DFT results

When B<sub>2</sub>CV<sub>6</sub> (No. 148) is calculated with SCAN, the near-Fermi-level density of states (DOS, window half-width ≈ 0.4 eV) is 0.712 states/eV per atom.
We ran r2SCAN on bismuth orthoniobate (No. 36) and found that its density ρ is 7.28 g/cc. When BiNbO4 (phase not stated) is measured, the density is 7.297 g/cm³ (from XRD lattice parameters).
We ran r2SCAN on diniobium pentoxide (No. 5) and found that its conduction-band effective mass is 1.20 m_0. In experiments on Nb2O5 (phase not stated), the electron mass is 3 m_e (density-of-states).
We ran r²SCAN+rVV10 with HSE06 band edges on hexagonal InN(11-20) contacted by cubic TbHg(100), fit 2 (remark: this method failed a lab check: a barrier's change between two metals on one substrate; 4f levels left out) and found that its n-SBH is -0.822 eV and its p-SBH is 1.51 eV.
When orthorhombic lanthanum iron oxide (No. 62) (based on the r²SCAN + U crystal structure) is calculated with HSE06, the calculated smallest direct gap is 3.65 eV.
We ran r²SCAN with HSE06 band edges on a native fluorine interstitial in caesium hexafluoroantimonate (No. 148) and found that its photoluminescence linewidth at 300 K for recombination of a conduction-band electron with the defect in charge state 0 is 0.82 eV.
We ran r2SCAN on Ba2LuIrO6 (Fm-3m) and found that its magnetic moment per atom is 0.20 Bohr magnetons per atom.
We ran r2SCAN on Ba<sub>3</sub>Sb<sub>2</sub>O<sub>8</sub> (No. 166) and found that its density ρ is 5.70 g/cc and its atomization energy per atom is 4.94 eV per atom.
When AgAlS2 (R-3m) is calculated with PBEsol, the cell volume per atom is 19.3 A^3/atom. When AgAlS2 (P3m1) is measured, the volume is 18.14 Å³/atom (diffraction).
We ran r2SCAN on Y<sub>4</sub>Na<sub>5</sub>Si<sub>4</sub>O<sub>16</sub>F (No. 82) and found that its square root of the c-axis mean-square displacement (MSD) of O at 298 K is 0.091 Å, its rms thermal displacement of O atoms normal to the c axis at 298 K is 0.089 Å, its square root of the c-axis mean-square displacement (MSD) of F at 298 K is 0.119 Å and its rms thermal displacement of F atoms normal to the c axis at 298 K is 0.093 Å.
When C2/m In2Si2O7(010) on P-421m BaSe3(100) is calculated with r²SCAN+rVV10, the ideal work of separation is 0.899 J/m², the minimum distance across the interface d<sub>min</sub> is 2.49 Å and the interfacial dipole shift is -0.945 eV.
We ran PBEsol on InZnAgTi (No. 99) and found that its E<sub>form</sub> is -0.14 eV per atom.
When NbTi<sub>6</sub>Sb (No. 38) is calculated with r2SCAN, the elastic constant C<sub>11</sub> is 152 GPa, the elastic constant C<sub>12</sub> is 117 GPa, the elastic constant C<sub>13</sub> is 61.4 GPa, the elastic constant C<sub>22</sub> is 146 GPa, the elastic constant C<sub>23</sub> is 92.6 GPa and the elastic constant C<sub>33</sub> is 188 GPa.
When Ia-3 In2O3(110) on Pnma ScAlO3(100) is calculated with r²SCAN+rVV10, the ideal work of separation is 1.89 J/m², the minimum distance across the interface d<sub>min</sub> is 2.06 Å and the interfacial dipole shift is -0.43 eV.
We ran r2SCAN on PaAg<sub>7</sub>Se<sub>6</sub> (No. 146) and found that its calculated lowest direct energy gap with spin–orbit effects is 1.15 eV.
We ran r²SCAN with HSE06 band edges on the CdSe(0001)/Mo interface (remark: this method failed a lab check: a barrier's change between two contacts on one III–V crystal; this method failed a lab check: a barrier's change between two nitrides or other such compounds on Si or Ge) and found that its n-SBH is -0.556 eV and its p-SBH is 1.97 eV.
When HfAg<sub>2</sub>F<sub>6</sub> (No. 14) is calculated with r²SCAN shifted to the HSE06 gap, the n(0) is 1.53, the electronic dielectric constant is 2.35, the refractive index at 589 nm is 1.55, the long-wavelength refractive-index anisotropy is 0.013, the optical birefringence at 589 nm is 0.014 and the constringence is 63.
When Ga<sub>4</sub>PtRu<sub>2</sub> (No. 139) is calculated with r2SCAN, the main component V<sub>zz</sub> of the EFG tensor at Ru is 4.88 ×10²¹ V/m², the modulus of the ruthenium nuclear quadrupole coupling e²Qq/h is 54.2 MHz, the highest zero-field quadrupole resonance frequency of the Ru nuclei is 16.3 MHz, the main component V<sub>zz</sub> of the EFG tensor at Ga is 9.49 ×10²¹ V/m² and the Ga quadrupolar asymmetry parameter η<sub>Q</sub> is 0.41.
We ran r2SCAN on GaAuAg<sub>2</sub>F<sub>6</sub> (No. 12) (remark: without LO-TO splitting) and found that its top zone-centre optical mode is 557 cm^-1.
When MoGa<sub>2</sub>O<sub>6</sub> (No. 136) is calculated with r2SCAN, the r2SCAN band gap before spin-orbit correction is 1.01 eV.
We ran BLYP on HgCd<sub>3</sub>S<sub>2</sub>Se<sub>2</sub> (No. 25) and found that its cell volume per atom is 30.0 A^3/atom.
When VSnCsBr<sub>6</sub> (No. 149) is calculated with r²SCAN+U+rVV10, the magnitude of m<sub>s</sub>(Sn) with SOC is 0.17 μ_B and the magnitude of m<sub>s</sub>(V) with SOC is 2.40 μ_B.
We ran r2SCAN on lithium ozonide (No. 44) and found that its shear modulus of elasticity is 26.5 GPa, its modulus of elasticity is 66.3 GPa, its Poisson ratio (ν) is 0.25, its density ρ is 2.35 g/cc, its bulk modulus −V(∂P/∂V) is 39.8 GPa and its A^U is 1.2.
We ran HSE06 + SOC on holes in MgGa2SnAs4 (I-42m) and found that its highest power factor normalised by the relaxation time at 300 K is 8.0 ×10¹⁰ W/(m K² s), its highest power factor normalised by the relaxation time at 600 K is 29 ×10¹⁰ W/(m K² s) and its highest power factor normalised by the relaxation time at 900 K is 57 ×10¹⁰ W/(m K² s).